DFT results

## monoclinic CdHgZn₂Te₂Se₂ (space group Cm, No. 8)
DD-RSH-CAM results
computed band gap: 1.27 eV

## rhombohedral KGdTe₂ (space group R3̄m, No. 166)
DFT-HSE06 results
computed band gap: 1.94 eV

## α-GeSe (space group Pnma), +0.75% uniaxial strain along [010]
QSGW results
computed band gap: 1.46 eV
experiment: unstrained GeSe (Pnma): band gap = 1.2 eV (optical)

## orthorhombic GdOS (space group Cmce, No. 64)
DFT-HSE06 results
computed band gap: 2.25 eV

## monoclinic Na₂PbThSe₄ (space group P2/m, No. 10)
DFT-HSE06 results
computed band gap: 2.04 eV

## SrPtPdGa2 (space group I-4m2)
SOGGA results
computed band gap: 0.00 eV

## triclinic C₇H₁₁NOS (space group P1̄, No. 2)
r²SCAN+rVV10 results
computed band gap: 4.20 eV

## triclinic MoO₃·H₂O (space group P1̄, No. 2)
DFT-HSE06 results
computed band gap: 4.68 eV